Computed values

r2SCAN+U shifted to the HSE06 gap gives FeNa$_3$O$_6$Pd$_2$ in P$\bar{1}$ a computed optical absorption onset relative to E$_g$ of 0.13 eV, a direct absorption onset at α = 10 μm⁻¹ of 2.61 eV, a 589 nm absorption coefficient due to k-conserving transitions of 0.00 per μm and a limiting efficiency of a 0.5-micrometre-thick solar cell based on the direct absorption spectrum of 15.9 %.
r2SCAN with spin–orbit coupling predicts that Cl$_5$K$_4$Tl in Immm has a valence-band spin splitting of 0.00 meV, a spin-splitting coefficient α$_{VB}$ of 0.00 eV Å, a conduction-band spin splitting of 0.00 meV and a conduction-band spin-splitting coefficient α of 0.00 eV Å.
r2SCAN predicts that Ag$_4$Ga$_3$Mg in C2/m has an average volume per atom of 17.2 Å³/atom.
r2SCAN+rVV10 gives PaOAt3 in C2/m a mean Bader effective charge Q$_B$ of Pa of 2.41 e, a mean Bader effective charge Q$_B$ of O of -1.23 e and a mean Bader effective charge Q$_B$ of At of -0.39 e.
HSE06 with spin–orbit coupling gives electrons in the conduction band of Ag$_2$GeMgS$_4$ in Pmn2$_1$ a S at carrier concentration 1e+18 cm⁻³ and T = 300 K of -313 uV/K, a S at carrier concentration 1e+19 cm⁻³ and T = 300 K of -136 uV/K and a S at carrier concentration 1e+20 cm⁻³ and T = 300 K of -37 uV/K.
r2SCAN predicts that AuGdLa$_2$O$_6$ in P$\bar{1}$ has an average volume per atom of 15.4 Å³/atom.
r2SCAN+U predicts that monoclinic AsFeO$_4$ has a centroid of the Fe-projected phonon DOS of 263 1/cm, a centroid of the As-projected phonon DOS of 329 1/cm and a centroid of the O-projected phonon DOS of 462 1/cm.
r2SCAN gives SrPt4Sn in F-43m a σ$_{abs}$/V for a small spherical nanoparticle in water at λ = 400–700 nm of 13 μm²/μm³ and a σ$_{abs}$/V for a small spherical nanoparticle in water at λ = 700–1350 nm of 4.0 μm²/μm³.
r2SCAN predicts that CaO$_6$Ru$_2$ in Pnma has an electron DOS mass m$_{de}$ of 4.0 m0, a conduction band effective density of states N$_c$ at 300 K of 2e+20 cm^-3, an energy separation to the next conduction band of the same spin of 0.00 eV, a hole effective mass m$_h$* of 3.6 m0, a m$_{dh}$* of 3.9 m0 and a N$_v$ at 300 K of 2e+20 cm^-3.
r2SCAN gives FeVZr in Imma an imaginary part of the dielectric constant due to interband transitions at 0.5 eV of 44, an imaginary part of the dielectric constant due to interband transitions at 0.75 eV of 42, an imaginary part of the dielectric constant due to interband transitions at 1 eV of 35, an imaginary part of the dielectric constant due to interband transitions at 1.25 eV of 34, an imaginary part of the dielectric constant due to interband transitions at 1.5 eV of 37 and an imaginary part of the dielectric constant due to interband transitions at 2 eV of 30.
OFR2 gives PTa in Cmcm an electronic DOS in a window of about ±0.2 eV centered on the Fermi energy of 0.413 states/eV per atom and an average Fermi velocity of 5.326 10⁵ m/s.
r2SCAN+rVV10 gives Bi$_4$PdPt$_3$Sr$_2$ in P$\bar{4}$m2 a real part of the dielectric function at 633 nm of -2.9 and an optical dielectric constant (imaginary part, 633 nm) of 12.
HSE06 gives AuNiTe$_2$ in R$\bar{3}$m a computed band gap of 0.00 eV.
OFR2 predicts that AsIn$_7$P$_3$Sb$_3$ in Imm2 has a computed band gap of 0.00 eV.
HSE06 predicts that Heusler Pd$_2$SnY has an average volume per atom of 19.2 Å³/atom. Experiment gives it a volume of 18.81 Å³/atom (diffraction).
HSE06 predicts that the AlAuMg$_2$Se$_4$ (001) surface in I$\bar{4}$2m (half a plane of Mg termination above 2 Se, from the bulk band edges) has a surface IP of 7.05 eV.
r2SCAN predicts that Ti2FeRh in P4/mmm has a real part of the dielectric function at 633 nm of 1.7 and an optical dielectric constant (imaginary part, 633 nm) of 21.
AMSET without the carriers' screening of phonons (r2SCAN's bands fitted to HSE06's, with spin-orbit coupling) gives Se$_2$TeZn$_3$ in Cc an AMSET-predicted Seebeck coefficient α at 900 K for 10¹⁹ cm⁻³ electron doping of -194 uV/K, an intrinsic electron–polar-phonon scattering rate at 900 K of 96.2 per ps and a ratio of POP to total scattering rate for electrons in the pristine crystal at T = 900 K of 94 %.
HSE06 predicts that interstitial Ag in amorphous MgAl2O4 (mean over sites) (remark: this method missed its lab check; a learned potential made the glass) has an E$_t$ − E$_V$, vertical transition +2 → +1 of 2.05 eV, a vertical trap depth below the conduction band edge for q = +2 → +1 of 3.13 eV, an E$_t$ − E$_V$, vertical transition 0 → +1 of 2.63 eV and a vertical trap depth below the conduction band edge for q = 0 → +1 of 2.55 eV.
HSE06 predicts that the AsGa$_3$InP$_3$ (11$\bar{2}$0) surface in R3m (7.9-Å-thick slab) has a specific surface energy of 0.63 J/m2.
r2SCAN+rVV10 gives SrCuTaS4 in P21/m a Cu 3d orbital occupancy per atom of 9.7, a centroid of the occupied Cu 3d PDOS (E$_{VBM}$ = 0) of -1.86 eV, a Ta 5d orbital occupancy per atom of 3.7, a S 3p orbital occupancy per atom of 4.8 and a centroid of the occupied S 3p PDOS (E$_{VBM}$ = 0) of -2.74 eV.
r2SCAN predicts that In$_2$NiSn$_4$Y$_2$ in Cmmm has an imaginary part of the dielectric constant due to interband transitions at 3 eV of 17 and an imaginary part of the dielectric constant due to interband transitions at 5 eV of 7.1.
r2SCAN predicts that Co$_8$Mn$_4$Si$_3$Ti in Pm$\bar{3}$m has a magnetic moment per atom of 1.25 Bohr magnetons per atom.
r2SCAN gives Zr23S32 in P1 a zirconium 4d density of states at the Fermi energy per eV per zirconium atom of 0.57 and a sulfur 3p density of states at the Fermi energy per eV per sulfur atom of 0.066.